Te2Se, sheet, two layers, parallel, Te over Se | rVV10 | interlayer binding energy Eb of the two sheets 0.281 J/m²
rhombohedral Hf3O13Pb4Te (R3m) | HSE06 | cell volume per atom 15 Å³/atom
monoclinic In3Sc2Se6Y (C2/m) | r2SCAN with spin–orbit coupling (remark: The undoped crystal's own electrons and holes change the coefficient by 10 μV/K or more up to 10¹⁸ per cm³ at 600 K and up to 10¹⁹ at 900 K, and the second set's often at heavier doping and lower temperature too. Those values hang on the gap, and on giving electrons and holes the same relaxation time. r2SCAN usually makes a gap too narrow) | 300 K thermoelectric power (TEP) without doping 455 μV K⁻¹ | 600 K thermoelectric power (TEP) without doping 235 μV K⁻¹ | 900 K thermoelectric power (TEP) without doping 169 μV K⁻¹
hexagonal Sc3Si5 (P-62m), dilute Sb impurity | r2SCAN | enthalpy of solution of Sb 1.08 eV | ΔH_sol(Sb) at saturation 1.58 eV | ΔV_rel(Sb) 18.5 Å³ | ΔH_sol(saturation) − ΔH_sol(elemental reference) 0.50 eV
monoclinic CeKSe4Si (P21) | r2SCAN+rVV10 | electron effective mass along b 28 m0
Cs2PdPu3O12 (C2/m) | r2SCAN | electron effective mass in a direction tilted 6 degrees from the a axis 1.4 m0 | electron effective mass along b 3.8 m0 | electron effective mass me* at 6° from the (001) normal 9.4 m0
Cr(110) on BaO-ended BaSnO3(001) (cubic perovskite structure) | r2SCAN+rVV10 (remark: the interface didn't stay intact; this method failed its lab check) | work of separation 0.74 J/m² | adhesion work (no more than twice the surface energy of the metal) 0.74 J/m² | contact angle 140 °
tetragonal S2Si (P42/mcm), wavelength: 248, thickness: 2000, diameter: 50, bias: 3, gap: HSE06, bands: semilocal, shift: 0.05 | AMSET (on r2SCAN's bands) (remark: with an input set by hand) | electron mobility (μe) in the PD 97.9 cm² V⁻¹ s⁻¹ | μp in the photodiode 46.5 cm² V⁻¹ s⁻¹
Ca4SnSe5 (C2/m), electrons | r2SCAN with spin–orbit coupling | Seebeck coefficient (1e+18 cm⁻³ doping, 600 K) -596 μV K⁻¹ | Seebeck coefficient (1e+19 cm⁻³ doping, 600 K) -398 μV K⁻¹ | Seebeck coefficient (1e+20 cm⁻³ doping, 600 K) -209 μV K⁻¹ | Seebeck coefficient (1e+21 cm⁻³ doping, 600 K) -63 μV K⁻¹
tetragonal MnO4Ti2 (I41/amd) | PBEsol+DMFT | largest paramagnetic-state d-shell local moment at long times 4.758 Bohr magnetons | max. d-shell μ_inst 4.784 Bohr magnetons
tetragonal Mn3Si5 (P-4n2) | r2SCAN | magnetic moment per atom 0.1 Bohr magnetons per atom
monoclinic Cr5CsSe8 (C2/m), neutral V_Cr (site 3 of 3), 28-atom host supercell, chemical potentials taken from the elemental phases | optPBE-vdW (remark: doubtful: it includes the strain energy of another functional's geometry) | formation energy E_f 2.0 eV
cubic Al3NdO8Pb2 (Pn-3m) | r2SCAN | rigidity modulus 49.5 GPa | elastic modulus 129 GPa | lateral contraction ratio ν 0.30 | mass density 5.86 g cm⁻³ | B 107 GPa | AU 0.65
WRh6Sn (P4/mmm) | r2SCAN | calculated band gap with SOC 0.00 eV
RhNi2Mg3 (P4/mmm) | PBEsol (remark: without LO-TO splitting) | highest-frequency Γ mode without LO–TO splitting 330 cm-1
D019 Co3Pt (P63/mmc), dilute Ge impurity | r2SCAN (remark: it replaces Co) | heat of solution ΔH_sol at the solubility limit 0.55 eV | volume change 3.7 Å³ per solute atom
monoclinic HgMg2Se3 (Cc) | r2SCAN and r2SCAN+rVV10 | total (electronic + ionic) dielectric constant 10
orthorhombic AlB2GaN4 (Amm2) | PBEsol | lowest optical phonon frequency at Γ (imaginary shown as negative) 196.6 cm-1 | ⟨ε∞⟩ 5.172 | long-wavelength index of refraction (isotropic average) 2.274
trigonal Co3Ti2V (P-3m1) | r2SCAN | nearest-neighbour Ti–Co distance 2.52 angstrom | nearest-neighbour V–Co distance 2.56 angstrom
trigonal F6FeRh (P-31c) | r2SCAN with spin–orbit coupling | net spin magnetization 0.61 T
orthorhombic As3Cu11 (Amm2) | r2SCAN | spectral extent of optical hyperbolicity 0.00 eV | absorptive part ε2 of the interband dielectric function averaged from 800 to 2500 nm 51
tetragonal Cs2Mg5Sn3 (I4/mmm) | r2SCAN | PDOS(EF) of tin 5s orbitals per eV per atom of Sn 0.006 | PDOS(EF) of tin 5p orbitals per eV per atom of Sn 0.67
monoclinic Ca2INaO6 (P21/c) | r2SCAN | E_hull 0.0 meV/atom | cohesive energy per atom 4.34 eV atom⁻¹ | mass density 4.27 g cm⁻³ | formation energy with SOC -1.974 eV atom⁻¹
CuSe2 (Pnnm) | r2SCAN | real part of the dielectric function at 633 nm 4.1 | imaginary part of the dielectric function at 633 nm 6.0
rhombohedral CuInS2 (R3m) | r2SCAN | electron effective mass 0.12 m0 [lab value: CuInS2 (I-42d): electron mass = 0.16 m_e]
rhombohedral Br6PuTh (R-3) | r2SCAN+rVV10 | electron effective mass 16.00 m0
monoclinic Hf3NiPt2(11-2) surface (C2/c), spin polarization neglected | r2SCAN | surface energy γ 1.8 J/m²
orthorhombic ClISn (Pnma), mobile holes (h⁺) | HSE06 with spin–orbit coupling | max. power factor/τ (T = 300 K) 19 ×10¹⁰ W/(m K² s) | max. power factor/τ (T = 600 K) 37 ×10¹⁰ W/(m K² s) | max. power factor/τ (T = 900 K) 45 ×10¹⁰ W/(m K² s)
orthorhombic SiV5 (Cmmm) | PBEsol | bulk modulus B0 203 GPa
LaIr2Si4 (Pnma) | r2SCAN | calculated band-gap energy 0.0 eV
tetragonal BiGa2Y5 (I4/mcm) | r2SCAN | formation energy from the elements -0.7 eV atom⁻¹
trigonal MnO6PdPt (P-31c) | r2SCAN | Weiss constant θ -137 K